We ran PBEsol on V2OF5 [C2] (biaxially strained by -1.2% in the (001) plane) and found that its magnetic moment per atom is 0.4 Bohr magnetons per atom.
When Ni3Rh3Ga [R-3] is calculated with r²SCAN, the magnetic moment per atom is 0.5 Bohr magnetons per atom.
We ran r²SCAN on Li2CuSn [F-43m] and found that its magnetic moment per atom is 0.0 Bohr magnetons per atom.
When the (100) Pt3Co surface [I4/mmm] (3.8 Å slab) is calculated with BEEF-vdW, the magnetic moment per atom is 0.8 Bohr magnetons per atom.
We ran r²SCAN on olivine-type SnCa2S4 and found that its magnetic moment per atom is 0.0 Bohr magnetons per atom.
Measurements on Fe3Se4 (C2/m) find a saturation moment per atom of 0.1671 μB (powder, experimental value quoted from Tewari 2020). We ran optPBE-vdW on Fe3Se4 (triiron tetraselenide) [Fd-3m] (remark: not the ground state) and found that its magnetic moment per atom is 0.7 Bohr magnetons per atom.
We ran r²SCAN on Y2Ba2S5 [Cmcm] and found that its magnetic moment per atom is 0.0 Bohr magnetons per atom.
We ran r2SCAN+rVV10 on PaMgBr6 [C2/m] and found that its magnetic moment per atom is 0.1 Bohr magnetons per atom.
When Cu4LaRbO8 [Pban] is calculated with HSE06, the magnetic moment per atom is 0.0 Bohr magnetons per atom.
When MnMg3O4 [Pm-3m] is calculated with r2SCAN+U, the magnetic moment per atom is 0.0 Bohr magnetons per atom.
We ran r²SCAN on RuTlF5 [C2/c] and found that its magnetic moment per atom is 0.0 Bohr magnetons per atom.
We ran r²SCAN on B37N35 [Pm] and found that its magnetic moment per atom is 0.0 Bohr magnetons per atom.
We ran r²SCAN on AuPdS2 [R-3m] and found that its magnetic moment per atom is 0.0 Bohr magnetons per atom.
When MoTiN2 [P63/mmc] is calculated with r²SCAN, the magnetic moment per atom is 0.0 Bohr magnetons per atom.
In the lab, unstrained Pt3V (I4/mmm) shows a saturation moment per atom of 0.025 μB (4.2 K, high-field magnetization to 150 kOe). When TiAl3-type Pt3V (uniaxial strain ε = +0.75% along [110]) is calculated with r²SCAN, the magnetic moment per atom is 0.3 Bohr magnetons per atom.
We ran r2SCAN+rVV10 on PuMg2Cs3Cl9 [P-3m1] and found that its magnetic moment per atom is 0.4 Bohr magnetons per atom.
We ran r²SCAN on Pd7Pt3Cu2 [P2/m] and found that its magnetic moment per atom is 0.1 Bohr magnetons per atom.
We ran r²SCAN on PrSrBaSbO6 [F-43m] (remark: 4f moments left out) and found that its magnetic moment per atom is 0.0 Bohr magnetons per atom.
When cubic perovskite strontium manganite is calculated with r2SCAN+U, the magnetic moment per atom is 0.0 Bohr magnetons per atom.
When Sn15Zn16RuSb16As16 [P1] is calculated with r2SCAN+rVV10, the magnetic moment per atom is 0.0 Bohr magnetons per atom.
We ran r²SCAN on Ga5ZnSc2 [Pbam] and found that its magnetic moment per atom is 0.0 Bohr magnetons per atom.
When KCsS [P4/nmm] is calculated with r2SCAN+rVV10, the magnetic moment per atom is 0.0 Bohr magnetons per atom.
When Na3As [P63/m] is calculated with r2SCAN+rVV10, the magnetic moment per atom is 0.0 Bohr magnetons per atom.
We ran MS-B86bl on NaVCoP2 [I-4m2] and found that its magnetic moment per atom is 0.3 Bohr magnetons per atom.